Measured properties

Q: What volume of the conventional unit cell has been measured for LiP2H7C2O6 (C2/c, 72 atoms per cell, 293 K, diffraction)?
A: 704 Å³.

Task: give the experimental result for Mg2FeH6 (K2PtCl6 type, Fm-3m, 36 atoms per cell).
Answer: volume of the conventional unit cell 268 Å³

Task: give the experimental result for RbH2I3O9 (P1, Z = 2, 293 K, diffraction).
Answer: volume of the conventional unit cell 452 Å³

Task: give the experimental result for MnGePd (P-62m, Z = 3, diffraction).
Answer: volume of the conventional unit cell 136 Å³

Task: give the experimental result for AgGaS2 (I-42d, Z = 4, powder XRD).
Answer: volume of the conventional unit cell 338 Å³

Q: What volume of the conventional unit cell has been measured for LaOCl (PbFCl type, P4/nmm, 6 atoms per cell, 793 K, X-ray powder diffraction)?
A: 119 Å³.

Task: give the experimental result for BeO (hexagonal, P63mc, 4 atoms per cell).
Answer: volume of the conventional unit cell 27 Å³

Task: give the experimental result for P2PdO6 (Pmna, Z = 2, diffraction).
Answer: volume of the conventional unit cell 241 Å³